Li4NiRuO6 (C2, No. 5) / r2SCAN+SOC / magnetocrystalline anisotropy K 0.42 MJ/m³ / magnetic anisotropy energy (MAE) 0.14 meV per magnetic atom
Pd17Se15 (Pm-3m) / r²SCAN / cell volume per atom 19.1 A^3/atom [measured: volume = 18.64 Å³/atom (diffraction)]
BaBiO(AsO4) (C2/m, No. 12) / r2SCAN shifted to the HSE06 gap / refractive index n (λ → ∞) 1.96 / ion-clamped dielectric constant 3.85 / optical constant n at 589 nm 2.01 / birefringence in the long-wavelength limit 0.070 / birefringence at a wavelength of 589 nm 0.080 / Abbe no. 30
Gd2VO5 (Pna21, No. 33) / r2SCAN+U / maximum local magnetic moment 6.85 Bohr magnetons / Js 0.00 T / energy change from FM to the most stable non-FM ordering -3 meV per magnetic atom
BaPtSn2 (R-3m, No. 166) / r²SCAN / main component Vzz of the EFG tensor at Ba 2.33 ×10²¹ V/m² / electric field gradient asymmetry η at the barium nucleus 0.00 / Ba quadrupolar coupling constant CQ (absolute value) 13.3 MHz / maximum barium nuclear quadrupole resonance (NQR) frequency 6.66 MHz
Fr2AgCl4 (P4/mmm, No. 123) / r2SCAN+rVV10 / main component Vzz of the EFG tensor at Fr 7.22 ×10²¹ V/m² / electric field gradient asymmetry η at the francium nucleus 0.36 / main component Vzz of the EFG tensor at Ag 5.53 ×10²¹ V/m² / electric field gradient asymmetry η at the silver nucleus 0.00 / main component Vzz of the EFG tensor at Cl 15.0 ×10²¹ V/m² / electric field gradient asymmetry η at the chlorine nucleus 0.19
Ba2SrB18 (P4/mmm) / r²SCAN / onset of interband transitions 1.92 eV / solar absorptance of an opaque sample 72 % / visible transmittance T_vis at a film thickness of 10 nm 56 % / hyperbolic spectral bandwidth Δ(ħω) 0.00 eV / interband ε2 averaged over 800–2500 nm 0.04
MgFe6Al6 (Immm, No. 71) / r²SCAN / max. atomic-sphere spin moment ms 2.33 Bohr magnetons / ΔE (lowest non-altermagnetic order minus lowest altermagnetic order) -109 meV per magnetic atom
rocksalt MgO, vacancy-vacancy pair (V_Mg–V_Mg) / HSE (remark: v_Mg–v_Mg(0) can rearrange into a lower defect; the host may rearrange around v_Mg–v_Mg(0)) / charge-state transition level (2−/0) referenced to the VBM 1.07 eV / charge-state transition level (2−/0) under the CBM 5.47 eV
Rb2InCrBr6 (Fm-3m, No. 225) / r2SCAN+U+rVV10 / density of states effective mass for electrons 9.2 m_e / CB effective density of states at 300 K 7e+20 per cm³ / energy of the next same-spin conduction band above the lowest conduction band 0.00 eV / effective mass (holes) 0.17 m_e / valence-band density-of-states effective mass 0.31 m_e / VB effective density of states at 300 K 4.2e+18 per cm³
Ta6NbW (Cmmm, No. 65) / r²SCAN / E_form -0.02 eV/atom
TiMn3 (C2/m) / r²SCAN / distance between nearest manganese atoms 2.38 Å / dNN(Ti–Mn) 2.76 Å
YSbS3 (P21/m, No. 11), S self-interstitial (S_i), under the most favorable growth conditions for the defect / r2SCAN+rVV10 with HSE06 band edges (remark: further charges may be stable) / formation energy (charge 0, Fermi level at VBM) 1.81 eV / formation energy (charge -2, Fermi level at VBM) 2.92 eV
CaAgSbTe3 (P21/m, No. 11), La replacing Ca (La_Ca) / r2SCAN+rVV10 with HSE06 band edges (remark: further charges may be stable) / charge-state transition level (−/+) referenced to the VBM 1.19 eV / charge-state transition level (−/+) under the CBM 0.03 eV
BiCrSnO6 (P42nm, No. 102) / r2SCAN+U and HSE06 (remark: signs depend on the cell's orientation) / piezoelectric stress coefficient e15 0.04 C/m2 / piezoelectric stress coefficient e31 0.07 C/m2 / piezoelectric stress coefficient e33 -0.08 C/m2
Nb3TiCN2 (Imm2, No. 44) / r2SCAN+SOC / E_form -1.06 eV/atom
Na2PtS3 (C2/m, No. 12) / r2SCAN+rVV10 / E_form -0.88 eV/atom
HfCoRhPt (Pmmm, No. 47) / r²SCAN / interband ε2 averaged over 800–2500 nm 19
Tl3Y3NpS8 (R-3m) / r2SCAN+rVV10 / density of states effective mass for electrons 7.5 m_e / CB effective density of states at 300 K 5.2e+20 per cm³ / energy of the next same-spin conduction band above the lowest conduction band 0.02 eV / effective mass (holes) 0.43 m_e / valence-band density-of-states effective mass 0.48 m_e / VB effective density of states at 300 K 8.3e+18 per cm³
Rb2CoBr5 (Pmmm, No. 47) / HSE / highest Co on-site moment magnitude within atom-centered spheres 2.34 Bohr magnetons / highest Br on-site moment magnitude within atom-centered spheres 0.10 Bohr magnetons
C12H14BrCuN2 (P-1, No. 2) / r2SCAN+rVV10 / Br quadrupolar coupling constant CQ (absolute value) 82.9 MHz / maximum bromine nuclear quadrupole resonance (NQR) frequency 41.8 MHz
Zr5Mn4Fe (P4/mmm, No. 123) / r2SCAN+SOC / magnetocrystalline anisotropy K 0.84 MJ/m³ / magnetic anisotropy energy (MAE) 0.19 meV per magnetic atom / magnetocrystalline anisotropy field μ₀H_A 2.9 T / κ (magnetic hardness) 1.41 / theoretical maximum energy product 106 kJ/m³ / total spin magnetisation (μ₀M_spin) 0.73 T
Rb2LiYF6 (Fm-3m, No. 225) / r²SCAN / softest optical mode frequency at q = 0 (negative if unstable) 76.31 cm-1 / relative permittivity εr (electronic contribution, averaged over directions) 2.165 / long-wavelength refractive index n∞ averaged over polarisation directions 1.472 / birefringence (ne − no) 0.000
NiPtO3 (R-3, No. 148) / r²SCAN / calculated energy gap 1.96 eV